Computed values

Compound & Symmetry & System & Functional & Remark & Result & observed \\
\hline
vacancy-ordered double perovskite rubidium hexabromotellurate & - & electrons & r2SCAN with spin–orbit coupling & - & thermoelectric power (TEP) at 300 K with doping of 1e+18 per cubic centimetre -502 μV K⁻¹; thermoelectric power (TEP) at 300 K with doping of 1e+19 per cubic centimetre -306 μV K⁻¹; thermoelectric power (TEP) at 300 K with doping of 1e+20 per cubic centimetre -131 μV K⁻¹; thermoelectric power (TEP) at 300 K with doping of 1e+21 per cubic centimetre -33 μV K⁻¹ & - \\
tetragonal HfH$_{2}$(112)/cubic TaN(100) junction & - & - & r2SCAN+rVV10 & - & work of separation W$_{sep}$ 2.17 J/m^2; minimum atom–atom distance between film and substrate 2.12 angstrom; interfacial contact potential 0.344 eV & - \\
FePd$_{8}$Au$_{3}$ intermetallic & P$\bar{1}$, no. 2 & - & r²SCAN & - & saturation magnetization 0.32 T; P(E$_{F}$) -45 % & - \\
Y$_{6}$SbS$_{5}$ & C2/m, no. 12 & - & r²SCAN & - & daylight transmission at 10 nm thickness 76 %; width of the photon-energy range with hyperbolic dispersion 0.00 eV; mean interband ε″ (800–2500 nm) 23 & - \\
TiTaW$_{4}$ intermetallic & F$\bar{4}$3m, no. 216 & - & SOGGA & - & volume per atom 17 Å3/atom & - \\
rubidium bismuth neptunium telluride (Rb$_{3}$BiNp$_{2}$Te$_{6}$) & C2/m, no. 12 & - & r2SCAN+rVV10 shifted to the HSE06 gap & - & calculated absorption onset relative to the band gap 0.06 eV; absorption threshold for vertical transitions at α = 10 μm⁻¹ 2.42 eV; direct contribution to the absorption coefficient at 589 nm 0.00 per μm; photovoltaic efficiency limit of a 0.5 μm film from direct optical transitions 14.7 % & - \\
silver bismuth tungstate (AgBiW$_{2}$O$_{8}$) & I$\bar{4}$, no. 82 & - & r²SCAN & - & mean Bader effective charge Q$_{B}$ of Ag 0.80 e; mean Bader effective charge Q$_{B}$ of Bi 2.16 e; mean Bader effective charge Q$_{B}$ of W 2.98 e; mean Bader effective charge Q$_{B}$ of O -1.11 e & - \\
a-C (density 3.674 g/cm³) & - & - & r2SCAN+rVV10 & a learned potential made the glass & tensile modulus 1150 GPa; mean coordination number ⟨r⟩ 3.96; mean bond length 1.504 angstrom; ΔE$_{form}$ 0.629 eV per atom; hydrostatic pressure 44 GPa & - \\
Ir(001) deposited on ZrO$_{2}$(100) (polar orthorhombic hafnia structure) & - & - & r2SCAN+rVV10 & - & separation between the metal and substrate slabs 1.51 angstrom & - \\
Cs4TlI5 & I4 & - & r²SCAN & - & formation enthalpy -1.7 eV per atom & - \\
Cr3C2 & Pnma & neutral Cr vacancy, site 4c at 0.02 0.25 0.1, Cr-rich & r²SCAN & - & formation energy without structural relaxation 2.16 eV; change in total magnetic moment 4.9 μ_B & - \\
perovskite NdRhO$_{3}$ & - & - & HSE & 4f levels left out & calculated minimum direct band gap 2.27 eV & - \\
magnesium zinc sulfide (MgZnS$_{2}$) & I$\bar{4}$2d, no. 122 & - & DFT-LDA & doubtful: it includes the strain energy of another functional's geometry & formation enthalpy -1.2 eV per atom & - \\
MoTiSiGe$_{3}$ & C2, no. 5 & -1.5% (010) biaxial strain & r²SCAN & - & calculated electronic band gap 0.0 eV & - \\
ScZrBi intermetallic & P4/nmm, no. 129 & - & r²SCAN & - & a-axis plasma energy 3.8 eV; c-axis plasma frequency 1.8 eV & - \\
lanthanum nickel silver arsenide (La$_{2}$Ni$_{3}$AgAs$_{4}$) & P$\bar{4}$m2, no. 115 & - & r²SCAN & - & maximum ρλ over the transport axes 34.7 ×10⁻¹⁶ Ω m² & - \\
Ba7La & Fm-3m & - & r²SCAN & - & plasma frequency 2.08 eV; √⟨v_F²⟩ 3.11 ×10⁵ m/s; interconnect figure of merit ρλ 38.4 ×10⁻¹⁶ Ω m²; spin polarization of the current 42 % & - \\
magnesium tin sulfide (MgSn$_{2}$S$_{3}$) & P$\bar{3}$m1, no. 164 & - & WC & - & mean density of states in a window of roughly ±0.2 eV centred on E$_{F}$ 0.037 states/eV per atom & - \\
hexagonal Ta$_{2}$GaC(0001)/hexagonal MoTe$_{2}$(0001) junction & - & - & r2SCAN+rVV10 & - & minimum atom–atom distance between film and substrate 2.84 angstrom; dipole-induced potential shift at the interface 0.73 eV & - \\
K$_{2}$NaLiNb$_{4}$O$_{8}$ & P$\bar{3}$m1, no. 164 & - & HSE & - & calculated electronic band gap 2.2 eV & - \\
lanthanum lead selenide (La$_{5}$Pb$_{3}$Se) & P6$_{3}$/mcm, no. 193 & - & r²SCAN & - & net spin moment 0.1 μB per atom & - \\
chromium dihydride (CrH$_{2}$) & I4/mmm, no. 139 & - & HSE & - & calculated electronic band gap 0.0 eV & - \\
LaYPt4Ga4 & P4mm & 1 + 1 superlattice & r²SCAN & - & mean density of states in a window of roughly ±0.4 eV centred on E$_{F}$ 0.536 states/eV per atom & - \\
ruthenium monosilicide (RuSi) & Pnma, no. 62 & - & optB88-vdW & - & volume per atom 14 Å3/atom & - \\
YAgAu2 & Fm-3m & - & r²SCAN & - & K$_{0}$ 102 GPa & - \\
SnTe & P63/mmc & - & PET-MAD-S 1.6 (machine-learned potential) & - & K$_{0}$ 38 GPa & SnTe (rock-salt, Fm-3m): bulk modulus = 42 GPa \\
InGa2PaCl8 & P2/m & - & r2SCAN+rVV10 & - & calculated electronic band gap 1.2 eV & - \\
monoclinic zirconium dioxide & - & interstitial F atom complexed with an interstitial F atom & HSE & F_i can rearrange into a lower defect & association energy (Fermi energy at mid-gap, positive = bound) -0.09 eV; association energy (Fermi energy at the conduction band edge, positive = bound) -0.09 eV & - \\
Sr$_{2}$GaSbS$_{5}$ & Cmc2$_{1}$, no. 36 & - & r²SCAN & - & number of electrons in occupied 4s states per Ga atom 1.0; DOS-weighted average of E − E$_{VBM}$ over occupied Ga 4s states -7.87 eV; number of electrons in occupied 4p states per Ga atom 1.7; number of electrons in occupied 5s states per Sb atom 1.9; DOS-weighted average of E − E$_{VBM}$ over occupied Sb 5s states -7.92 eV; number of electrons in occupied 5p states per Sb atom 2.3 & - \\
orthorhombic MgGeN2 & Pna21 & - & TASK & - & calculated electronic band gap 4.3 eV & MgGeN2 (Pna21): band gap = 4.28 eV (film, optical transmittance) \\
calcium iridium phosphide (Ca$_{2}$Ir$_{12}$P$_{7}$) & P$\bar{3}$, no. 147 & - & r²SCAN & - & color coordinate L* 74; CIE a* 0.00; CIELAB b* (+ yellow, − blue) -1; C* 1 & - \\
ZrIr$_{2}$ intermetallic & Fd$\bar{3}$m, no. 227 & - & r²SCAN & - & ⟨V$_{Bader}$⟩(Zr) 13.4 Å3; ⟨V$_{Bader}$⟩(Ir) 18.4 Å3 & - \\